Simulation summary

Crystal; Symmetry; Case; Functional; Volume [Å³ per atom]; measured
NiCuAuSe; Immm, No. 71; ISPIN = 1; r²SCAN+rVV10; 14.8; -
Sc₅Si₂As; I4/mcm, No. 140; -; r²SCAN; 19.6; -
SnGeS3; P21/c; -; r²SCANh; 26.8; volume = 24.47 Å³/atom (diffraction)
C₁₀H₁₂Br₄N₂Pb; C2/m, No. 12; -; r²SCAN+rVV10; 13.1; -
NaAlSnTe₂Se₂; C2, No. 5; -; SCAN; 33.0; -
ordered In₀.₅Ga₀.₅Se; P4/mmm, No. 123; -; GAM; 26.2; -
Hf₂NbB₄; Immm, No. 71; -; LDA; 10.8; -
CuAs₂O₆; P4₂/mnm, No. 136; -; r²SCAN; 9.6; -
Y3SbAs2; P-3m1; -; r²SCAN+rVV10; 26.0; -
ordered Sn₀.₂₅Ge₀.₁₂₅Si₀.₆₂₅; P3m1, No. 156; biaxial ε∥ = +0.8%, (0001) plane; r²SCAN; 24.2; -
SrGeF₆ (strontium hexafluorogermanate); P1̄, No. 2; ISPIN = 1; r²SCAN; 12.8; -
CsCaSb; P4/nmm, No. 129; -; r²SCAN+rVV10; 42.6; -
C₅H₉NO₆P₂S; P1̄, No. 2; -; r²SCAN+rVV10; 9.6; volume = 9.87 Å³/atom (193 K, diffraction)
Lu2NS; P63/mmc; -; r²SCAN; 16.2; -
NiCuSn₂; P3̄m1, No. 164; -; r²SCAN; 17.7; -
BeCdZnSe₃; Imm2, No. 44; -2.4% strain applied along the [010] axis; LDA; 21.3; -